{"formula": "NiAs-type aluminum arsenide", "case": "+2.4% biaxial strain parallel to (0001), zero out-of-plane strain", "experiment": "unstrained AlAs (zinc blende, F-43m): highest zone-centre phonon = 363 cm⁻¹ (Raman)", "xc": "GFN1-xTB (tight binding)", "remark": "doubtful: it relaxed to a cell whose proportions differ from the given one's by over 8%; without LO-TO splitting", "highest Γ-point phonon frequency [cm⁻¹]": 262}
{"formula": "Sr2AlNbO6", "sg": "Fm-3m", "case": "electrons", "xc": "HSE06 + spin-orbit coupling", "(S²σ/τ)_max at T = 300 K [×10¹⁰ W/(m K² s)]": 21, "(S²σ/τ)_max at T = 600 K [×10¹⁰ W/(m K² s)]": 56, "(S²σ/τ)_max at T = 900 K [×10¹⁰ W/(m K² s)]": 82}
{"formula": "tetragonal ErFe2Ge2", "sg": "I4/mmm, #139", "xc": "DFT-r2SCAN", "number of electrons in occupied 4p states per Ge atom": 3.2, "germanium 4p band centre (filled states only, Fermi level at zero) [eV]": -3.53}
{"formula": "L12 ErPt3", "xc": "DFT-r2SCAN", "L* (CIELAB colour)": 79, "colour parameter a*": -4, "b*": -9, "colour coordinate C* (CIELAB)": 10}
{"formula": "ScIn2Ga2N5", "sg": "Immm", "xc": "SevenNet-0 (machine-learned potential)", "formation energy per atom [eV/atom]": -0.28}
{"formula": "C2/m TiO(20-1) on P63/mmc ScAl3C3(0001)", "xc": "r²SCAN+rVV10", "shortest nearest-neighbor distance across the interface [angstrom]": 2.05, "interface dipole (ID) [eV]": 0.42}
{"formula": "LiBe2AlTe4", "sg": "I-42m", "xc": "r²SCAN+rVV10", "minimum beryllium–tellurium bond distance d_min [angstrom]": 2.48, "minimum aluminum–tellurium bond distance d_min [angstrom]": 2.62, "minimum lithium–tellurium bond distance d_min [angstrom]": 2.64}
{"formula": "Ba4SI4", "sg": "C2/m", "xc": "r²SCAN+rVV10", "cell volume per atom [A^3/atom]": 41.7}